| Compound | Symmetry | Theory | Remark | Bulk modulus B [GPa] | measured |
|---|---|---|---|---|---|
| TaRhGa₂ | P4/mmm, tetragonal | r²SCAN | - | 191 | - |
| C₈H₈Ag₂N₆O₁₁Zn | P1̄, triclinic | r²SCAN+rVV10 | - | 38 | - |
| chalcopyrite CuAlS₂ | I4̄2d, tetragonal | LDA | - | 99 | bulk modulus 99 GPa (chalcopyrite) |
| MgMoCl₆ | R3̄, rhombohedral | r²SCAN | - | 30 | - |
| Al₂B₂PAs₃ | Cm, monoclinic | GGA-PBEsol | - | 98 | - |
| PtVO₄ | I4₁md, tetragonal | r²SCAN | - | 262 | - |
| Cu3TiTe3Se | R3m | r²SCAN+rVV10 | - | 35 | - |
| Y2Ru2Zn2C | C2/m | r²SCAN | - | 116 | - |
| triclinic CuWO₄ | - | revPBE | it relaxed far from the starting structure | 53 | bulk modulus 139 GPa (triclinic cuproscheelite, high-pressure powder x-ray diffraction) |
| BaInBi₂ | P4/mmm, tetragonal | r²SCAN+rVV10 | - | 40 | - |
| Ag₂Zn₃Al₃ | R32, rhombohedral | r²SCAN | - | 95 | - |
| Tl2Nb3Se6 | R32 | r²SCAN | - | 54 | - |
| VMo₃Cu₄Al₄ | I4mm, tetragonal | GGA-PBEsol | - | 165 | - |
| K₂Nd(NO₃)₅·2H₂O | Fdd2, orthorhombic | r²SCAN | - | 23 | - |
| Sc₂Ni₃Si₅ | Ibam, orthorhombic | r²SCAN | - | 153 | - |
| NdYI₃ | C2/m, monoclinic | r²SCAN+rVV10 | - | 20 | - |